DFT results

We ran r2SCAN shifted to the HSE06 gap on Na4(O2)F6 (space group P-1, triclinic) and found that its refractive index at long wavelengths is 2.06, its electronic permittivity is 4.25, its refractive index at 589 nm is 2.62, its birefringence at long wavelengths is 0.893, its birefringence at 589 nm is 1.921 and its onset of direct absorption at 1 per μm is 1.51 eV.
We ran r2SCAN+rVV10 shifted to the HSE06 gap on RbAg3TiSe4 (space group P-43m) and found that its refractive index at long wavelengths is 2.32, its electronic permittivity is 5.40, its refractive index at 589 nm is 2.52, its onset of direct absorption at 1 per μm is 2.86 eV, its computed onset above band gap is 0.72 eV and its onset of direct absorption at 10 per μm is 3.05 eV.
When Na2CeCuCl8 (space group P-1) is calculated with r2SCAN+rVV10 shifted to the HSE06 gap, the refractive index at long wavelengths is 1.87, the electronic permittivity is 3.51, the refractive index at 589 nm is 2.00, the birefringence at long wavelengths is 0.180, the birefringence at 589 nm is 0.262 and the onset of direct absorption at 1 per μm is 2.50 eV.
When ThPu2O6 (space group P-3m1, trigonal) is calculated with r2SCAN shifted to the HSE06 gap, the refractive index at long wavelengths is 2.23, the electronic permittivity is 4.97, the refractive index at 589 nm is 2.32, the birefringence at long wavelengths is 0.123, the birefringence at 589 nm is 0.175 and the onset of direct absorption at 1 per μm is 2.96 eV.
We ran r2SCAN+rVV10 shifted to the HSE06 gap on Sc(OH)Br2·5H2O (space group P-1, triclinic) and found that its refractive index at long wavelengths is 1.62, its electronic permittivity is 2.61, its refractive index at 589 nm is 1.64, its birefringence at long wavelengths is 0.079, its birefringence at 589 nm is 0.082 and its Abbe number is 45.
When RbNaCd3S4 (space group Cm, monoclinic) is calculated with r2SCAN+rVV10 shifted to the HSE06 gap, the refractive index at long wavelengths is 2.15, the electronic permittivity is 4.60, the refractive index at 589 nm is 2.28, the birefringence at long wavelengths is 0.100, the birefringence at 589 nm is 0.129 and the onset of direct absorption at 1 per μm is 2.57 eV.
When Y2MnO4(AsO4) (space group I-4m2, tetragonal) is calculated with r2SCAN+U shifted to the HSE06 gap, the refractive index at long wavelengths is 1.94, the electronic permittivity is 3.75, the refractive index at 589 nm is 1.98, the birefringence at long wavelengths is 0.155, the birefringence at 589 nm is 0.172 and the Abbe number is 25.
When HfSn(BO3)2 (space group R-3, rhombohedral) is calculated with r2SCAN shifted to the HSE06 gap, the refractive index at long wavelengths is 1.99, the electronic permittivity is 3.96, the refractive index at 589 nm is 2.04, the birefringence at long wavelengths is 0.068, the birefringence at 589 nm is 0.072 and the Abbe number is 27.
When Cs2BaNb2O7 (space group C2/m, monoclinic) is calculated with r2SCAN shifted to the HSE06 gap, the refractive index at long wavelengths is 2.05, the electronic permittivity is 4.20, the refractive index at 589 nm is 2.11, the birefringence at long wavelengths is 0.094, the birefringence at 589 nm is 0.102 and the Abbe number is 26.
When Sr4Nb2O9 (space group P6_3/m, hexagonal) is calculated with r2SCAN shifted to the HSE06 gap, the refractive index at long wavelengths is 1.90, the electronic permittivity is 3.62, the refractive index at 589 nm is 1.94, the birefringence at long wavelengths is 0.089, the birefringence at 589 nm is 0.097 and the Abbe number is 37.
When hexagonal CsMnF3 is calculated with r2SCAN+U shifted to the HSE06 gap, the refractive index at long wavelengths is 1.56, the electronic permittivity is 2.42, the refractive index at 589 nm is 1.57, the birefringence at long wavelengths is 0.002, the birefringence at 589 nm is 0.002 and the Abbe number is 74. In experiments on CsMnF3 (P63/mmc), the refractive index is 1.527 (powder, at 589 nm, in the basal plane, grain immersion).
When MnAl2I6Cl2 (space group C2/m, monoclinic) is calculated with r2SCAN+U+rVV10 shifted to the HSE06 gap, the refractive index at long wavelengths is 1.94, the electronic permittivity is 3.78, the refractive index at 589 nm is 2.00, the birefringence at long wavelengths is 0.106, the birefringence at 589 nm is 0.120 and the Abbe number is 24.
When Cs2BaTa2O7 (space group I4/mmm, tetragonal) is calculated with r2SCAN shifted to the HSE06 gap, the refractive index at long wavelengths is 2.00, the electronic permittivity is 4.00, the refractive index at 589 nm is 2.04, the birefringence at long wavelengths is 0.036, the birefringence at 589 nm is 0.035 and the Abbe number is 32.
We ran r2SCAN+rVV10 shifted to the HSE06 gap on GaTa4Te6Se2 (space group Imm2, orthorhombic) and found that its refractive index at long wavelengths is 3.78, its electronic permittivity is 14.3, its refractive index at 589 nm is 3.37, its birefringence at long wavelengths is 0.164, its birefringence at 589 nm is 0.602 and its onset of direct absorption at 1 per μm is 1.04 eV.
We ran r2SCAN shifted to the HSE06 gap+SOC on Li2Pb3HfS6 (space group C2/m, monoclinic) and found that its refractive index at long wavelengths is 2.97, its electronic permittivity is 8.82, its refractive index at 589 nm is 3.44, its birefringence at long wavelengths is 0.266, its birefringence at 589 nm is 0.442 and its onset of direct absorption at 1 per μm is 2.11 eV.
We ran r2SCAN+rVV10 shifted to the HSE06 gap on C8H15N3O3S (space group P-1, triclinic) and found that its refractive index at long wavelengths is 1.69, its electronic permittivity is 2.85, its refractive index at 589 nm is 1.72, its birefringence at long wavelengths is 0.244, its birefringence at 589 nm is 0.271 and its Abbe number is 32.
When KAg2PuCl6 (space group R-3, rhombohedral) is calculated with r2SCAN+rVV10 shifted to the HSE06 gap, the refractive index at long wavelengths is 1.73, the electronic permittivity is 2.98, the refractive index at 589 nm is 1.75, the birefringence at long wavelengths is 0.034, the birefringence at 589 nm is 0.038 and the Abbe number is 43.
We ran r2SCAN shifted to the HSE06 gap on RbK2PrV2O8 (space group P-3m1, trigonal) and found that its refractive index at long wavelengths is 1.81, its electronic permittivity is 3.28, its refractive index at 589 nm is 1.85, its birefringence at long wavelengths is 0.065, its birefringence at 589 nm is 0.069 and its Abbe number is 29.
When CsBrF2 (space group R-3m) is calculated with r2SCAN shifted to the HSE06 gap, the refractive index at long wavelengths is 1.52, the electronic permittivity is 2.30, the refractive index at 589 nm is 1.53, the birefringence at long wavelengths is 0.272, the birefringence at 589 nm is 0.294 and the Abbe number is 42.
We ran r2SCAN shifted to the HSE06 gap on Sr3MoO6 (space group P1, triclinic) and found that its refractive index at long wavelengths is 2.09, its electronic permittivity is 4.37, its refractive index at 589 nm is 2.17, its birefringence at long wavelengths is 0.021, its birefringence at 589 nm is 0.024 and its Abbe number is 19.
We ran r2SCAN+rVV10 shifted to the HSE06 gap on La6RhCl11 (space group C2/m) and found that its refractive index at long wavelengths is 2.47, its electronic permittivity is 6.09, its refractive index at 589 nm is 2.26, its birefringence at long wavelengths is 0.270, its birefringence at 589 nm is 0.738 and its onset of direct absorption at 1 per μm is 1.48 eV.
When Cu2Cr2O7 (space group Fdd2) is calculated with r2SCAN+U shifted to the HSE06 gap, the refractive index at long wavelengths is 2.74, the electronic permittivity is 7.48, the refractive index at 589 nm is 3.56, the birefringence at long wavelengths is 0.102, the birefringence at 589 nm is 0.156 and the onset of direct absorption at 1 per μm is 2.24 eV.
We ran r2SCAN+U shifted to the HSE06 gap on BaMn2FeSi2O9 (space group C2) and found that its refractive index at long wavelengths is 1.90, its electronic permittivity is 3.59, its refractive index at 589 nm is 2.00, its birefringence at long wavelengths is 0.078, its birefringence at 589 nm is 0.144 and its onset of direct absorption at 1 per μm is 2.31 eV.
We ran r2SCAN+rVV10 shifted to the HSE06 gap on C12H12Cl2CuN8O8 (space group C2/m, monoclinic) and found that its refractive index at long wavelengths is 1.73, its electronic permittivity is 2.98, its refractive index at 589 nm is 1.76, its birefringence at long wavelengths is 0.331, its birefringence at 589 nm is 0.365 and its Abbe number is 34.
We ran r2SCAN+rVV10 shifted to the HSE06 gap on FrGdSe2 (space group R-3m) and found that its refractive index at long wavelengths is 2.33, its electronic permittivity is 5.41, its refractive index at 589 nm is 2.49, its birefringence at long wavelengths is 0.061, its birefringence at 589 nm is 0.086 and its onset of direct absorption at 1 per μm is 3.10 eV.
When Er2O2(CN2) (space group P-3m1) is calculated with r2SCAN shifted to the HSE06 gap, the refractive index at long wavelengths is 1.95, the electronic permittivity is 3.79, the refractive index at 589 nm is 1.98, the birefringence at long wavelengths is 0.332, the birefringence at 589 nm is 0.362 and the Abbe number is 39.
We ran r2SCAN+rVV10 shifted to the HSE06 gap on C5H9NOS (space group P2_1/c, monoclinic) and found that its refractive index at long wavelengths is 1.66, its electronic permittivity is 2.77, its refractive index at 589 nm is 1.69, its birefringence at long wavelengths is 0.207, its birefringence at 589 nm is 0.233 and its Abbe number is 34.
We ran r2SCAN+rVV10 shifted to the HSE06 gap on Na6AuBr8 (space group I4/mmm, tetragonal) and found that its refractive index at long wavelengths is 1.86, its electronic permittivity is 3.48, its refractive index at 589 nm is 1.79, its birefringence at long wavelengths is 0.162, its birefringence at 589 nm is 0.410 and its onset of direct absorption at 1 per μm is 1.48 eV.
When Ba3Fe2ZrO8 (space group P-3m1, trigonal) is calculated with r2SCAN+U shifted to the HSE06 gap, the refractive index at long wavelengths is 1.98, the electronic permittivity is 3.92, the refractive index at 589 nm is 2.03, the birefringence at long wavelengths is 0.130, the birefringence at 589 nm is 0.145 and the Abbe number is 26.
We ran r2SCAN shifted to the HSE06 gap on AgSbF4 (space group I4_1md, tetragonal) and found that its refractive index at long wavelengths is 1.69, its electronic permittivity is 2.86, its refractive index at 589 nm is 1.74, its birefringence at long wavelengths is 0.073, its birefringence at 589 nm is 0.088 and its Abbe number is 21.
When Ac3CuAl2O9 (space group P-3m1, trigonal) is calculated with r2SCAN shifted to the HSE06 gap, the refractive index at long wavelengths is 2.25, the electronic permittivity is 5.06, the refractive index at 589 nm is 2.50, the birefringence at long wavelengths is 0.064, the birefringence at 589 nm is 0.152 and the onset of direct absorption at 1 per μm is 2.41 eV.
When CuMg14ZnO16 (space group Pmmm, orthorhombic) is calculated with r2SCAN shifted to the HSE06 gap, the refractive index at long wavelengths is 1.76, the electronic permittivity is 3.08, the refractive index at 589 nm is 1.80, the birefringence at long wavelengths is 0.157, the birefringence at 589 nm is 0.241 and the Abbe number is 14.